Calculated properties

[DFT-r2SCAN] orthorhombic Ag1 Cd1 K1 [Imma]: crystallographic density D_x = 5.37 g cm⁻³, decomposition energy (negative if stable) = 33 meV atom⁻¹, crystal binding energy relative to isolated atoms = 1.63 eV atom⁻¹, Fermi-level density of states = 0.26 per eV per atom
[DFT-r2SCAN] orthorhombic Al12 Mn1 Ni1 [Amm2]: crystallographic density D_x = 3.46 g cm⁻³
[r2SCAN+rVV10] monoclinic Ir1 Se1 Sn1 [P21/c]: crystallographic density D_x = 10.61 g cm⁻³, decomposition energy (negative if stable) = 60 meV atom⁻¹, crystal binding energy relative to isolated atoms = 4.95 eV atom⁻¹
[DFT-r2SCAN] SrYCuSe3 [Cmcm] (remark: elastically unstable): crystallographic density D_x = 5.39 g cm⁻³
[r2SCAN+rVV10] a-Hf0.71Si0.29O0.94N0.71 (remark: a learned potential made the glass): mass density ρ_m = 8.03 g cm⁻³
[r2SCAN+rVV10] monoclinic O6 Rh2 Sn1 Zn1 [P2/c]: crystallographic density D_x = 7.09 g cm⁻³, decomposition energy (negative if stable) = 46 meV atom⁻¹, crystal binding energy relative to isolated atoms = 4.75 eV atom⁻¹
[r2SCAN+U] monoclinic F6 Fe1 Ti1 [C2]: crystallographic density D_x = 3.55 g cm⁻³
[DFT-r2SCAN] tetragonal Al1 Au1 Ca1 Si2 [I-4m2]: crystallographic density D_x = 5.700 g cm⁻³, nearest-neighbor distance averaged over all atoms = 2.599 Å, a-axis length = 4.269 Å, cell parameter along the c axis = 10.24 Å, average distance from the Au site to its 4 nearest neighbors = 2.550 Å
[DFT-r2SCAN] rhombohedral In1 O3 Ru1 [R32]: crystallographic density D_x = 7.40 g cm⁻³, decomposition energy (negative if stable) = 189 meV atom⁻¹, crystal binding energy relative to isolated atoms = 4.72 eV atom⁻¹, Fermi-level density of states = 0.05 per eV per atom
[r2SCAN+rVV10] orthorhombic As1 B1 F6 [P212121]: crystallographic density D_x = 2.77 g cm⁻³, decomposition energy (negative if stable) = 16 meV atom⁻¹, crystal binding energy relative to isolated atoms = 4.47 eV atom⁻¹
[r2SCAN+rVV10] trigonal In2 Mg2 Te5 [P-3m1]: crystallographic density D_x = 5.24 g cm⁻³, decomposition energy (negative if stable) = 20 meV atom⁻¹, crystal binding energy relative to isolated atoms = 3.06 eV atom⁻¹
[HSE06+D3] hexagonal Kr [P63/mmc]: crystallographic density D_x = 2.458 g cm⁻³, nearest-neighbor distance averaged over all atoms = 4.309 Å, a-axis length = 4.309 Å, cell parameter along the c axis = 7.041 Å, average distance from the Kr site to its 12 nearest neighbors = 4.310 Å [experimental value: Kr (P63/mmc): a = 4 Å (film, 26 K); Kr (fcc, Fm-3m): density 3.09 g/cm³]